Simulation summary

When Hf<sub>2</sub>Sn [I4/mmm] is calculated with vdW-DF3-opt1, the volume is 21.2 Å³/atom.
When C<sub>16</sub>H<sub>12</sub>F<sub>2</sub>N<sub>2</sub>O [P-1] is calculated with r2SCAN+rVV10, the volume is 9.4 Å³/atom.
We ran r2SCAN+rVV10 on C<sub>17</sub>H<sub>19</sub>NO<sub>2</sub> [Cc] and found that its volume is 8.8 Å³/atom.
When ScPt<sub>2</sub>Ga [P6<sub>3</sub>/mmc] is calculated with DFT (r2SCAN), the volume is 17.1 Å³/atom.
We ran DFT (r2SCAN) on MnP-type FeP [Pnma] and found that its volume is 11.3 Å³/atom. When it is measured, the volume is 11.80 Å³/atom (diffraction).
We ran rVV10 on Ba<sub>5</sub>Nb<sub>4</sub>O<sub>15</sub> [P-3m1] and found that its volume is 14.7 Å³/atom. As measured, it has a volume of 14.28 Å³/atom (298 K, diffraction).
We ran hybrid DFT (HSE06) on Hf<sub>4</sub>Pt<sub>3</sub>Au [Pm] and found that its volume is 19.0 Å³/atom.
We ran r2SCAN+rVV10 on C<sub>11</sub>H<sub>13</sub>ON<sub>4</sub>Cl [P1] and found that its volume is 9.2 Å³/atom. When it is measured, the volume is 9.87 Å³/atom (293 K, diffraction).